{"formula": "C10H8ClN3O2Zn", "sg": "P-1", "xc": "r²SCAN+rVV10", "energy above hull [meV/atom]": 219, "cohesive energy [eV/atom]": 5.02, "density [g/cm³]": 1.95}
{"formula": "(100) magnesium selenite surface", "sg": "Pnma", "case": "thickness t = 5.9 Å", "xc": "PBEsol", "surface energy [J/m2]": 0.61}
{"formula": "La3Mg3Zn8", "sg": "Immm", "xc": "r2SCAN", "absorption of a small sphere in water (400 to 700 nm) [μm²/μm³]": 18, "absorption of a small sphere in water (700 to 1350 nm) [μm²/μm³]": 4.3}
{"formula": "Ag2GeO2F2", "sg": "C2/m", "xc": "HSE06", "calculated band gap [eV]": 2.14}
{"formula": "barium calcium tungsten oxide", "sg": "C2/m", "case": "uniaxially strained by +1% along [001]", "xc": "DD-r²SCANH", "calculated smallest direct gap [eV]": 5.294, "lab value": "unstrained Ba2CaWO6 (I4/m): optical gap 3.6 eV (at room temperature, from the onset of optical absorption)"}
{"formula": "nickel hexathiohypodiphosphate", "sg": "R-3", "case": "600 K", "xc": "r²SCAN+rVV10", "median speed (heat carriers along the worst direction) [km/s]": 2.2, "median lifetime (heat carriers along the worst direction) [ps]": 22}
{"formula": "Cu2 Ga2 Se1 Te3", "sg": "C2", "xc": "r2SCAN", "band edge's slope at 300 K (conduction edge at a fixed lattice) [meV/K]": -0.16, "band edge's zero point shift (conduction edge at a fixed lattice) [meV]": -14, "band edge's shift at 300 K (conduction edge at a fixed lattice) [meV]": -52}
{"formula": "Ag3 Ca1 Sb2", "sg": "Immm", "xc": "r2SCAN", "unscreened plasma energy of free electrons [eV]": 1.58, "least unscreened plasma energy over polarisations [eV]": 0.95, "lowest plasmon [eV]": 11.97, "sunlight absorbed by an opaque piece [%]": 51, "daylight through a 10 nm film [%]": 18, "width of hyperbolic range [eV]": 0.07}
{"formula": "Gd2 Ir1 Mg1 O6", "sg": "P21/c", "xc": "r2SCAN", "remark": "Some of its fitted couplings may be false, so none of these values can be relied on", "mean spins with what they induce (Gd) [μB]": 7, "mean spins with what they induce (Ir) [μB]": 1}
{"formula": "Ba2(CN2)ICl", "sg": "Cm", "xc": "r²SCAN+rVV10 shifted to the HSE06 gap", "refractive index at long wavelengths": 1.81, "electronic permittivity": 3.27, "refractive index at 589 nm": 1.85, "birefringence at long wavelengths": 0.198, "birefringence at 589 nm": 0.218, "Abbe number": 31}
{"formula": "molybdenum dioxydibromide", "sg": "Cc", "xc": "r²SCAN with spin–orbit coupling", "remark": "The undoped crystal's own electrons and holes change the coefficient by 10 μV/K or more up to 10¹⁸ per cm³ at 900 K, and the second set's often at heavier doping and lower temperature too. Those values hang on the gap, and on giving electrons and holes the same relaxation time. r2SCAN usually makes a gap too narrow. HSE06 gives these bands a gap of 1.98 eV", "undoped Seebeck coefficient with scattering by density of states (900 K) [μV/K]": -269}
{"formula": "Ca5 Ga2 Ge1", "sg": "I4/mcm", "xc": "r2SCAN", "plasma frequency [eV]": 1.95, "rms Fermi velocity [×10⁵ m/s]": 2.50, "resistivity times mean free path [×10⁻¹⁶ Ω m²]": 35.6, "lowest plasma frequency [eV]": 1.85, "highest plasma frequency [eV]": 2.00, "resistivity times mean free path along best axis [×10⁻¹⁶ Ω m²]": 34.9}
{"formula": "amorphous La66Al21Ti13 oxide", "xc": "r²SCAN with HSE06's shift", "remark": "a learned potential made the glass", "calculated Tauc gap [eV]": 4.715, "refractive index at 633 nm": 2.037}
{"formula": "Mg1 Ni1 O9 P2 V1", "sg": "Pnma", "xc": "r²SCAN+U shifted to the HSE06 gap", "onset of direct absorption at 1 per μm [eV]": 3.65, "calculated onset above band gap [eV]": 0.13, "onset of direct absorption at 10 per μm [eV]": 4.71, "direct absorption at 589 nm [per μm]": 0.00, "efficiency of an ideal solar cell 0.5 μm thick by direct absorption [%]": 0.3}
{"formula": "Ge6 Mg1 Rh4", "sg": "I-42m", "xc": "r2SCAN", "plasma frequency [eV]": 2.98, "rms Fermi velocity [×10⁵ m/s]": 6.59, "resistivity times mean free path [×10⁻¹⁶ Ω m²]": 37.5, "lowest plasma frequency [eV]": 1.79, "highest plasma frequency [eV]": 3.42, "resistivity times mean free path along best axis [×10⁻¹⁶ Ω m²]": 28.6}
{"formula": "Pm-3m FeCo(110) on a P4/nmm AgLaOS(001) substrate", "xc": "r²SCAN+rVV10 with HSE06 band edges", "remark": "this method failed a lab check: a barrier's change between two metals on one substrate", "electron barrier [eV]": 1.71, "hole barrier [eV]": 0.684}
{"formula": "Sc2TiPt2In3", "sg": "Amm2", "xc": "r2SCAN", "absorption of a small sphere in water (400 to 700 nm) [μm²/μm³]": 15, "absorption of a small sphere in water (700 to 1350 nm) [μm²/μm³]": 3.9}
{"formula": "Ba1 Mn1 O6 W1", "sg": "P312", "xc": "r²SCAN+U", "energy above hull [meV/atom]": 32, "density [g/cm³]": 6.01}
{"formula": "C2H7GdO8S", "sg": "P-1", "xc": "r²SCAN+rVV10", "quadrupole coupling size (S) [MHz]": 1.71, "highest NQR line (S) [MHz]": 0.964}
{"formula": "K2GeTe3O12", "sg": "R-3m", "xc": "r2SCAN", "field gradient Vzz (K) [×10²¹ V/m²]": 0.35, "field gradient's asymmetry (K)": 0.00, "quadrupole coupling size (K) [MHz]": 0.512, "highest NQR line (K) [MHz]": 0.256, "field gradient Vzz (Ge) [×10²¹ V/m²]": -0.59, "field gradient's asymmetry (Ge)": 0.00}
{"formula": "Mg1 Ni1 Sc1", "sg": "Cmcm", "xc": "r2SCAN", "volume [Å³/atom]": 18.6}
{"formula": "SrGa4O7", "sg": "C2/c", "xc": "HSE06", "calculated band gap [eV]": 4.35}
{"formula": "rock-salt SrO", "sg": "Fm-3m", "case": "+2.4% shear strain between [001] and [110]", "xc": "WC", "lowest optical phonon at the zone centre (negative if imaginary) [cm⁻¹]": 219.7}
{"formula": "MgP2", "sg": "P43212", "case": "P vacancy, site 8b at 0.02 0.02 0.63", "xc": "DD-RSH-CAM", "transition level above valence band (+1/0) [eV]": 1.39, "transition level below conduction band (+1/0) [eV]": 1.02, "transition level above valence band (0/-1) [eV]": 1.47, "transition level below conduction band (0/-1) [eV]": 0.94}